r2SCAN meta-GGA run on Ba1 Mn1 Pr2 S5 (I4/mcm), at T = 300 K finished: lattice thermal conductivity = 1.3 W m⁻¹ K⁻¹, isotopically pure lattice thermal conductivity = 1.3 W m⁻¹ K⁻¹, lattice thermal conductivity at a grain size of 100 nm = 1.0 W m⁻¹ K⁻¹, lattice thermal diffusivity = 0.79 mm²/s, constant-volume heat capacity = 1.59 MJ/(m³ K), specific-heat-weighted anharmonic phonon linewidth in percent of frequency = 3.8
r2SCAN meta-GGA run on Cu2 Ga2 S3 Se1 (C2) finished: shear modulus = 37 GPa, Young's modulus = 97 GPa
r2SCAN meta-GGA run on Be1 P1 Ta2 (P2_1/m) finished: 450 nm reflectance = 51 %, 550 nm reflectance = 53 %, 633 nm reflectance = 52 %, 650 nm reflectance = 52 %
r2SCAN meta-GGA run on I1 O6 Sr1 Tl1 (P312) finished: m_e* = 0.44 m_e
r2SCAN meta-GGA run on Ir1 Nb4 Rh3 (Pmmm) finished: average QTAIM charge of Nb = 1.08 e, average QTAIM charge of Rh = -1.01 e, average QTAIM charge of Ir = -1.31 e
r2SCAN+rVV10 run on a-Al0.45Si0.28Sr0.27O1.51 (remark: a learned potential made the glass) finished: harmonic heat capacity at 500 K = 0.770 J/g·K, harmonic heat capacity at 600 K = 0.809 J/g·K
r2SCAN+rVV10 run on Al1 Rb6 Sb3 (P2_1/m) finished: mean on-site interatomic force constant (IFC) for Rb = 24 N/m, mean on-site interatomic force constant (IFC) for Al = 108 N/m, mean on-site interatomic force constant (IFC) for Sb = 64 N/m
r2SCAN meta-GGA run on Ga1 Mg1 O1 P1 (Pca2_1) finished: theoretical density = 3.667 g/cm3, average distance from each atom to its closest neighbor = 2.077 Å, unit cell dimension a = 6.157 Å, cell parameter along the b axis = 7.027 Å, cell length c = 5.903 Å, average P-site bond length (4 nearest neighbors) = 2.371 Å
r2SCAN+rVV10 run on C10H12As2Cl4O2S2 (P21/c) finished: Cl 3p PDOS per atom integrated over occupied states = 5.3, occupied Cl 3p band center relative to the valence band maximum = -3.15 eV
r2SCAN+U run on Cd2 Mg1 Np1 O6 (P2_1/c) finished: net magnetization = 0.10 μB per atom
PBEsol+D3(BJ) run on C10H12N2O4 (P-1) (remark: doubtful) finished: m_e* = 4.08 m_e
r2SCAN meta-GGA run on BaUTeO6 (P-31c) finished: Ba 5p PDOS per atom integrated over occupied states = 5.9, occupied Ba 5p band center relative to the valence band maximum = -11.14 eV, U 6d PDOS per atom integrated over occupied states = 1.7, occupied U 6d band center relative to the valence band maximum = -3.85 eV, U 5f PDOS per atom integrated over occupied states = 2.5, occupied U 5f band center relative to the valence band maximum = -2.15 eV
r2SCAN meta-GGA run on Pt2 S3 Tl1 (P-3m1) finished: distance to the convex hull = 0.0 meV/atom, crystal binding energy relative to isolated atoms = 4.27 eV atom⁻¹, theoretical density = 8.56 g/cm3, formation energy E_f calculated with spin–orbit coupling (SOC) = -0.518 eV atom⁻¹
MS-B86bl run on Au1 Li3 (Pm-3m) finished: density of states within about 0.2 eV of the Fermi energy = 0.319 states/eV per atom
HSE06 hybrid DFT run on Ti2InGa (P4/mmm) finished: volume per atom = 17.1 Å^3/atom
r2SCAN meta-GGA run on Ga8 La3 Rh3 (Immm) finished: absorption cross section per unit volume of a small sphere in water from 400 to 700 nm = 13 μm²/μm³, absorption cross section per unit volume of a small sphere in water from 700 to 1350 nm = 4.5 μm²/μm³
HSE06 hybrid DFT run on Hf1 Te1 (I4_1md) (remark: doubtful: it includes the strain energy of another functional's geometry) finished: energy per atom referenced to the P-6m2 structure = 27.88 meV/atom
r2SCAN+rVV10 run on Ba6 F1 N1 Pb2 (Fm-3m) finished: main component V_zz of the EFG tensor at F = 0.00 ×10²¹ V/m²
r2SCAN+U run on Fe1 K1 O2 (Pna2_1) finished: magnetization allowing for noncollinear spins = 0.00 T, ΔE = E(FM) − E(lowest order, noncollinear included) = 300 meV per magnetic atom
r2SCAN meta-GGA run on Ga2 S2 Se1 (Imm2), at T = 600 K finished: a-axis lattice thermal conductivity = 7.4 W m⁻¹ K⁻¹, lattice contribution to the b-axis thermal conductivity = 3.7 W m⁻¹ K⁻¹, phonon thermal conductivity parallel to c = 2.9 W m⁻¹ K⁻¹
r2SCAN meta-GGA run on CaMg4Ag (Pmma), (001) surface, ending in Ca over 2 Mg finished: work function φ = 3.07 eV
r2SCAN+rVV10 run on C5H11Cl2O3V (P-1) finished: volume per atom = 9.8 Å^3/atom; vs observed: volume 10.75 Å³/atom (173 K, diffraction)
r2SCAN meta-GGA run on Cs2 O12 Pa1 Te3 (R-3m) finished: electronic density of states at the Fermi level N(E_F) = 0.082 per eV per atom
r2SCAN+U run on O8 Pu1 U1 Y2 (Pmmm) finished: Pu 6d PDOS per atom integrated over occupied states = 1.3, occupied Pu 6d band center relative to the valence band maximum = -3.56 eV, Pu 5f PDOS per atom integrated over occupied states = 4.7, occupied Pu 5f band center relative to the valence band maximum = -1.25 eV, O 2p PDOS per atom integrated over occupied states = 4.7, occupied O 2p band center relative to the valence band maximum = -2.72 eV